compound, space group, system, theory, remark, result, measured
Ac₃IS₈Si₂, No. 15, "I_S defect, 8f (0.07, 0.15, 0.54)", r²SCAN+rVV10 with HSE06 band edges, -, emission bandwidth at room temperature for hole capture by a center of charge -1 0.65 eV, -
BiBr₆KMg, No. 149, -, r²SCAN, -, "bandgap (r2SCAN, SOC not included) 3.85 eV", -
PdPtZn, Cmmm, -, r²SCAN, -, EFG tensor eigenvalue V_zz for Pd 2.45 ×10²¹ V/m²; EFG asymmetry parameter η at the Pd site 0.24; Pd quadrupolar coupling constant C_Q (absolute value) 39.1 MHz; highest nuclear quadrupole resonance frequency of palladium 11.6 MHz, -
Zr2Se, P63/mmc, (10-13) surface, r²SCAN, -, γ_surf 1.56 J/m2, -
CaMn₂Si₂, No. 139, -, r²SCAN, -, net magnetization 0.00 Bohr magnetons per atom, -
B2 uranium monoantimonide, -, -, r²SCAN+rVV10, -, normalized first moment of the occupied Sb 5p projected density of states about E_F -2.60 eV, -
Ba₃MnO₈Ti₂, No. 164, -, r²SCAN+U, -, splitting between the top valence band and the next same-spin band 0.00 eV; energy distance to the opposite-spin VBM 1.32 eV, -
Al15C8SbS8, C2, -, HSEsol, -, net magnetization 0.00 Bohr magnetons per atom, -
chalcopyrite silver thioaluminate, No. 122, ε_biax = -1.2% in the (110) plane, PET-OMat-S (machine-learned potential), -, lowest zone-center optical phonon frequency (negative if imaginary) 32.03 cm^-1, -
VSb2O5, Pnma, "(010) surface, ending in O over Sb", r²SCAN+U, -, mean of the two principal surface stresses (tension positive) -0.5 N/m, -
CMn₆NSn₂, No. 123, -, r²SCAN, -, reflectance at a wavelength of 450 nm 43 %; reflectance at a wavelength of 550 nm 46 %; reflectance at a wavelength of 633 nm 51 %; reflectance at a wavelength of 650 nm 52 %, -
Mg₃Pd₂Sc, No. 26, -, r²SCAN, -, n(Sc 3d) per atom summed over filled states 1.8; normalized first moment of the occupied Sc 3d projected density of states about E_F -1.95 eV; n(Pd 4d) per atom summed over filled states 9.6; normalized first moment of the occupied Pd 4d projected density of states about E_F -3.46 eV, -
CdCl₈Fe₂Rb, No. 12, -, r²SCAN+U+rVV10, -, net magnetization 0.75 Bohr magnetons per atom, -
ordered Ba₀.₇₅Sr₀.₂₅Mg, No. 123, -, SevenNet-l3i5 (machine-learned potential), -, formation energy per atom -0.03 eV atom⁻¹, -
Ni₉Si₂V, No. 123, -, r²SCAN, -, second-order elastic constant C11 351 GPa; second-order elastic constant C12 181 GPa; second-order elastic constant C13 189 GPa; second-order elastic constant C33 337 GPa; second-order elastic constant C44 147 GPa; second-order elastic constant C66 145 GPa, -
MgSb2Te4, R-3m, -, r²SCAN with spin–orbit coupling, "The undoped crystal's own electrons and holes change the coefficient by 10 μV/K or more up to 10¹⁸ per cm³ at 600 K and up to 10¹⁹ at 900 K, and the second set's often at heavier doping and lower temperature too. Those values, of which some even have their sign reversed, hang on the gap, and on giving electrons and holes the same relaxation time. r2SCAN usually makes a gap too narrow. HSE06 gives these bands a gap of 0.48 eV", relaxation-time-normalized electrical conductivity of the undoped crystal at room temperature 0.00090 ×10¹⁸ per Ω m s; relaxation-time-normalized electrical conductivity of the undoped crystal at 600 K 0.076 ×10¹⁸ per Ω m s; relaxation-time-normalized electrical conductivity of the undoped crystal at 900 K 0.51 ×10¹⁸ per Ω m s, -
CuGaTeS, Cc, -, r²SCAN, -, ε(0) 12.2, -
CoFeZn₂, No. 99, -, r²SCAN, -, bulk modulus B 133 GPa, -
β-titanium(III) bromide, -, -, r²SCAN+U+rVV10, -, Br quadrupolar coupling constant C_Q (absolute value) 119 MHz; highest nuclear quadrupole resonance frequency of bromine 61.6 MHz, -
C40 titanium disilicide, -, +1.5% strain applied along the [11̄00] axis, HSE06, -, mean density of states in a window of roughly ±0.2 eV centred on E_F 0.311 states/eV per atom; total energy per atom referenced to zero strain 3.055 meV atom⁻¹; longitudinal stress in uniaxial tension (+) or compression (−) 4.719 GPa, -
Ti3SnO, Pm-3m, -, MS-B86bl, -, mean density of states in a window of roughly ±0.2 eV centred on E_F 0.817 states/eV per atom; spin polarization ratio near the Fermi energy -14.04 %; maximum atom-resolved spin moment 0.757 μB, -
C14H13N3O8, P-1, -, HSE06, -, computed lowest direct bandgap 2.45 eV; computed E_g^SOC 2.43 eV, -
Ge₆S₂SeTe₃, No. 12, -, HSE06, -, computed minimum direct energy gap 0.486 eV, -
Ir3RhP8, P1, -, r²SCAN, -, computed E_g 0.61 eV, -
cubic aluminium arsenide, -, -, DD-r²SCANH with spin-orbit coupling, -, computed E_g 2.26 eV, "band gap = 2.1 eV (zinc blende, photoresponse of surface barrier contact)"
IrLa₂Rh₃Si₄, No. 115, -, r²SCAN, -, bulk modulus B 136 GPa, -
AlIrMgNi, No. 216, -, r²SCAN, "metallic, and in good metals electrons carry most of the heat", bulk modulus divided by modulus of rigidity 2.16; longitudinal sound velocity v_L 5.18 km/s; transverse wave speed c_T 2.77 km/s; average elastic wave velocity v_m 3.10 km/s; Debye temperature θ_D 389 K; amorphous limit of the lattice thermal conductivity 1.1 W m-1 K-1, -
AlInP₂(100) [P4̄m2] [zincblende (110)] grown on TaVO₅(100) [Pnma], -, -, r²SCAN+rVV10, -, work of separation 0.71 J/m2; minimum distance across the interface d_min 1.80 Å; interface dipole -0.41 eV, -
Ag₃SbSe₄, No. 31, -, r²SCAN+rVV10, -, "electron density-of-states effective mass 0.14 m0; effective density of states for electrons at room temperature 1.3e+18 cm⁻³; energy separation to the next conduction band 0.63 eV; effective mass (holes) 1.1 m0; m*_DOS,h 3.6 m0; valence band effective density of states N_v at room temperature 1.7e+20 cm⁻³", -
AgAs₄Ge₂Si, No. 42, -, r²SCAN, -, shear elastic modulus 25.6 GPa; Young's modulus of elasticity 67.1 GPa; Poisson's ratio 0.31; volumetric mass density 5.17 g cm⁻³; bulk modulus 54.3 GPa; A^U 1.1, -
CsF₆In₂K, No. 146, "biaxially strained by +2.4% in the (101̄0) plane, cell otherwise fixed", HSE06, -, computed minimum direct energy gap 4.563 eV, -
C₄H₃Cl₄O₄Rb, No. 2, -, r²SCAN+rVV10, -, second-order elastic constant C11 28.2 GPa; second-order elastic constant C12 8.9 GPa; second-order elastic constant C13 6.7 GPa; second-order elastic constant C22 25.0 GPa; second-order elastic constant C23 8.5 GPa; second-order elastic constant C33 27.4 GPa, -